Simulation summary

* IrO₂ [P4₂/mnm, No. 136]: r²SCAN volume 11 Å³/atom [experiment: volume = 10.68 Å³/atom (diffraction)]
* Ba₂OS [R3̄m, No. 166]: r²SCAN formation energy -2.5 eV/atom
* CdSnSeBr₂ [Cmcm, No. 63]: r²SCAN density 5.27 g/cm³, energy above competing phases 8 meV/atom, cohesive energy 2.72 eV/atom
* BiFeO4 [P2/c]: r²SCAN calculated band gap 0.0 eV
* LaCrAsO [P4/nmm, No. 129]: r²SCAN density 6.19 g/cm³, energy above competing phases -24 meV/atom, cohesive energy 5.31 eV/atom, states at Fermi level 0.51 per eV per atom
* AcNiO₃ [Pm3̄m, No. 221], temperature: 300: self-consistent phonons (a learned potential corrected by PBEsol, on DFT's structure as the potential relaxed it when warm) lowest static frequency in the superlattice at 300 K by SCPH in a potential corrected to PBEsol 59 cm⁻¹, static frequency of the softest mode that doubles the cell at 300 K by SCPH in a potential corrected to PBEsol 73 cm⁻¹, static frequency of the lowest optical mode at Γ at 300 K by SCPH in a potential corrected to PBEsol 145 cm⁻¹, anharmonicity σ at 300 K by SCPH in a potential corrected to PBEsol 0.26, volume at 300 K by SCPH in a potential corrected to PBEsol 11.60 Å³ per atom, vibrational free energy at 300 K by SCPH in a potential corrected to PBEsol 17.7 meV per atom
* Sb4Se3Te3 [Cm], sheet, 3 layers: PBE+D3(BJ) cleavage energy 0.4 J/m2
* Na₃Li₃OS₂ [I4̄m2, No. 119]: r2SCANh calculated least direct gap 3.70 eV, density 1.93 g/cm³, energy above competing phases 195 meV/atom
* As₂O₃ [Cc, No. 9], gap: G0W0: the Bethe-Salpeter equation (on r2SCAN's bands, from G0W0's gap) calculated photon energy of the first bright exciton (counted from G0W0's gap) 5.42 eV
* Cs₃CuPb₂Ge₂ [Pmmn, No. 59]: r2SCAN+rVV10 density 5.61 g/cm³, energy above competing phases 54 meV/atom, cohesive energy 2.84 eV/atom
* (001)-oriented beta-MoGe₂ surface, 8.2 Å film: PBE+rVV10L density of states within about 0.2 eV of the Fermi level 0.696 states/eV per atom
* SrZrN₂ [R3̄m, No. 166]: r²SCAN formation energy -1.6 eV/atom
* In₃AsSe₂I₂ [Imm2, No. 44]: r2SCAN+rVV10, averaged at 300 K mean hole mass 0.97 mₑ
* Li₂PdC₂ [P3̄m1, No. 164]: r²SCAN density 3.65 g/cm³, energy above competing phases 78 meV/atom, cohesive energy 4.62 eV/atom
* Eu₂CoSi₂O₇ [P4̄2₁m, No. 113]: r2SCANh calculated least direct gap 1.37 eV, density 5.35 g/cm³
* alpha-ZrNCl [Pmmn]: vdW-DF-cx density 3.87 g/cm³, energy above competing phases 64 meV/atom
* ZnPt [Pm-3m]: revPBE (remark: doubtful) mean Fermi velocity 6.333 10⁵ m/s
* CaZn₂Sb₂ [P3̄m1, No. 164], +1% biaxial strain in the (0001) plane: SevenNet-l3i5 (machine-learned potential) volume 26 Å³/atom [experiment: unstrained CaZn2Sb2 (P-3m1): volume = 25.50 Å³/atom (diffraction)]
* Sr2RhPtH6 [Fm-3m]: anisotropic Eliashberg theory in PBEsol superconducting temperature by anisotropic Eliashberg theory 0.0 K
* Ni₂Co₂O₅ [Cm, No. 8]: r2SCAN+U largest atomic moment 2.94 μB
* OsSb₂Te [P1̄, No. 2]: r2SCAN+rVV10 formation energy -0.1 eV/atom
* zinc-blende ZnS [F-43m], +2% biaxial strain in the (001) plane: HSE06@PBE calculated band gap 3.2 eV [experiment: unstrained ZnS (zincblende, F-43m): band gap = 3.54 eV (300 K, direct)]
* AgCuTi2 [P3m1]: EAM (force field) elastic constant C44 32.57 GPa, Poisson's ratio (Hill average) 0.355, longitudinal speed of sound in a polycrystal 4.730 km/s, transverse speed of sound in a polycrystal 2.243 km/s, elastic Debye temperature 294.9 K
* Ni₂TeI [P4mm, No. 99]: r²SCAN volume 24 Å³/atom
* EuIrGe [Pnma]: r²SCAN density 11.73 g/cm³, energy above competing phases 18 meV/atom, cohesive energy 5.12 eV/atom, states at Fermi level 1.05 per eV per atom
* LiMnF₄ [P2₁/c, No. 14]: GGA-PBE calculated least direct gap 1.58 eV
* In₂Ta₄O₁₁ [R3̄c, No. 167]: r²SCAN formation energy -2.7 eV/atom
* Ti₆BeGe₂ [P6̄2m, No. 189]: r²SCAN density 5.22 g/cm³, states at Fermi level 0.99 per eV per atom
* Si₂O₃Cl₂ [P321, No. 150]: r2SCAN+rVV10 exfoliation energy 5.1 meV/Å²
* Li₂BaPb [Pmmn, No. 59]: r²SCAN magnetic moment 0.0 μB/atom
* CsMnCrI₆ [C2, No. 5]: r2SCAN+U largest atomic moment 4.54 μB, magnetisation 0.25 T, lead of parallel spins over the best other order 31 meV per magnetic atom
* CuIn₄ [P4/mmm, No. 123]: r2SCAN+rVV10 formation energy 0.0 eV/atom